Simulation summary

ZnMoO₄·H₂O (space group P1̄), window: 700 1400
functional: PBEsol
position of the strongest Raman peak between 700 and 1400 cm⁻¹: 943 cm⁻¹
dS/dΩ of the strongest Raman line within 700–1400 cm⁻¹: 396.1 10⁻⁹ per cm and steradian
total Raman scattering efficiency in the 700–1400 cm⁻¹ range (excluding LO modes): 656.0 10⁻⁹ per cm and steradian
area of the dominant Raman band in the 700–1400 cm⁻¹ window normalised to the whole-spectrum area: 27 %
highest zone-centre vibrational wavenumber excluding the longitudinal-optical (LO) shift: 3452 cm⁻¹

lanthanum(III) tungstate (space group C2/c), window: 700 1400
functional: r²SCAN
position of the strongest Raman peak between 700 and 1400 cm⁻¹: 939 cm⁻¹
dS/dΩ of the strongest Raman line within 700–1400 cm⁻¹: 194.6 10⁻⁹ per cm and steradian
total Raman scattering efficiency in the 700–1400 cm⁻¹ range (excluding LO modes): 488.1 10⁻⁹ per cm and steradian
area of the dominant Raman band in the 700–1400 cm⁻¹ window normalised to the whole-spectrum area: 18 %
highest zone-centre vibrational wavenumber excluding the longitudinal-optical (LO) shift: 959 cm⁻¹
lab value: highest zone-centre phonon = 950 cm⁻¹ (alpha, modulated scheelite-type, powder, 300 K, Raman scattering)